PdO2F5 [P1, no. 1], -2.4% uniaxial strain along [001]
functional: rev-vdW-DF2
volume: 12.6 Å³/atom

TaRuN [P4/nmm, no. 129]
functional: DFT-r2SCAN
volume: 11.9 Å³/atom

LiTlCaO3 [P2_1/m, no. 11]
functional: DFT-r2SCAN
volume: 12.8 Å³/atom

Ti3Nb2Mn6Al [P-3m1, no. 164]
functional: DFT-r2SCAN
volume: 14.7 Å³/atom

ScZrN2 [R-3m, no. 166]
functional: DFT-r2SCAN
volume: 11.7 Å³/atom

CsSnFBr2 [P21/m], at 6 GPa
functional: DFT-r2SCAN
volume: 25.8 Å³/atom

VW6Mo [Cmmm, no. 65]
functional: DFT-r2SCAN
volume: 15.6 Å³/atom

beta-TeO2 [Pbca]
functional: r2SCAN+D4
volume: 15.4 Å³/atom
observed: volume 15.36 Å³/atom (diffraction)

BeCuGaSe3 [Cc, no. 9], +0.5% biaxial strain in the (001) plane
functional: DFT-HSE06
volume: 20.4 Å³/atom

Hg6S5Se [C2/m]
functional: DFT-HSE06
volume: 21.3 Å³/atom

PtCuAl [C2/m, no. 12]
functional: DFT-r2SCAN
volume: 13.6 Å³/atom

Ru3O4 [P21/c]
functional: DFT-r2SCAN
volume: 10.9 Å³/atom